DFT results

- lutetium orthotantalate (I4$_{1}$/a): r2SCAN+rVV10 density 9.92 g/cm³, cohesive energy 7.62 eV/atom; vs measured: LuTaO4 (phase not stated): density 9.75 g/cm³
- Co$_{2}$Pt$_{8}$As (P4/mmm): DFT-r2SCAN bulk modulus 215 GPa
- PbAlF5 (P4/nmm): r2SCAN+rVV10 bulk modulus 91 GPa
- Rb$_{4}$Hf$_{3}$O$_{8}$ (R-3m): DFT-r2SCAN density 6.93 g/cm³, energy above competing phases 208 meV/atom, cohesive energy 5.71 eV/atom
- LiC3O6(PF6) (R-3): DFT-r2SCAN net moment 0.00 μB/atom
- PbMg(CO3)2 (R-3): DFT-HSE06 calculated band gap 5.82 eV
- K$_{3}$Ni$_{4}$Co$_{2}$Te$_{6}$ (Immm), j: 0.44, double counting: fixed, kelvin: 600: PBEsol+DMFT at 600 K with J = 0.44 eV and a fixed double counting magnetic ions' share of the states at the poorer edge of the gap by DMFT, taken as 0 if there is no gap or a wide band sets it 0.0 %
- AlGaLi2Si2 (P-4m2, no. 115): DFT-HSE06 net moment 0.00 μB/atom
- Cu$_{2}$SiTe$_{2}$S (Cc): r2SCAN+rVV10 energy of formation -0.22 eV/atom
- rhombohedral chromium trichloride: optB88-vdW largest spin moment on one atom 2.938 μB; vs measured: ordered moment 2.86 μB (single crystal, for Cr, 5.5 K, single-crystal neutron diffraction)
- Ti$_{2}$CCl$_{2}$ (R-3m): r2SCAN+rVV10 volume 15.4 Å³/atom
- KNa$_{2}$NiGe$_{3}$ (Cmcm): r2SCAN+rVV10 calculated band gap 0.00 eV
- calcia, at 8 GPa: GW (G₀W₀@PBE) calculated smallest direct gap 6.323 eV; vs measured: CaO (NaCl structure, Fm-3m) at ambient pressure: smallest direct gap 6.88 eV (2 K, at X)
- ordered Sc$_{0.5}$Ga$_{0.5}$N (P3m1), +5.4% shear, axes [11-20] and [0001]: B3LYP calculated band gap 3.99 eV
- aluminium arsenide, +3% [110] uniaxial strain: PBEsol on HSE06 bands + SOC electron mobility at 300 K (mean over directions) 445.9 cm²/(V s), electron mobility at 300 K (along the stress) 761.4 cm²/(V s), electron mobility at 300 K (across the stress, on average) 288.1 cm²/(V s), hole mobility at 300 K (mean over directions) 319.1 cm²/(V s), hole mobility at 300 K (along the stress) 160.6 cm²/(V s), hole mobility at 300 K (across the stress, on average) 398.3 cm²/(V s); vs measured: unstrained AlAs (zincblende, F-43m): electron mobility 280 cm²/(V s) (300 K), hole mobility 105 cm²/(V s)
- AgGa (P-6m2): PBE+D3(BJ) (remark: without LO-TO splitting) top optical phonon 192 cm-1
- B2 AgCd: DFT-PBEsol density of states within about 0.2 eV of the Fermi level 0.250 states/eV per atom, mean Fermi velocity 14.60 10⁵ m/s, Drude plasma energy (mean over directions) 9.243 eV, resistivity times mean free path, ρλ (mean over directions) 8.860 10⁻¹⁶ Ω m²
- MnFeB$_{2}$ (Pmc2$_{1}$): DFT-PBE density 6.74 g/cm³, energy above competing phases -7 meV/atom, cohesive energy 5.77 eV/atom, states at Fermi level 0.49 per eV per atom
- La$_{2}$NiGaO$_{6}$ (P2$_{1}$/c), double counting: following, kelvin: 600: PBEsol+DMFT at 600 K, paramagnetic gap of the paramagnet by DMFT 0.0 eV, paramagnet's largest lasting local moment along one axis by DMFT 1.0 μB, largest instantaneous local moment along one axis by DMFT 1.36 μB
- half-Heusler magnesium silver antimonide: DFT-r2SCAN ratio of the second-greatest to the greatest of the three principal plasma energies 1
- BN (F-43m), +1% biaxial strain in the (001) plane, other dimensions held: PBE+D3(BJ) energy relative to the unstrained cell 3.280 meV/atom, mean in-plane stress, positive in tension 9.332 GPa
- AgAuSe$_{2}$ (P2$_{1}$/c): DFT-HSE06 calculated least direct gap 0.52 eV, density 8.22 g/cm³, energy above competing phases 36 meV/atom
- Ba$_{2}$NCl (R-3m): DFT-HSE06 calculated least direct gap 1.94 eV
- Ag$_{2}$ZnO$_{2}$ (P4$_{1}$2$_{1}$2): DFT-r2SCAN net moment 0.00 μB/atom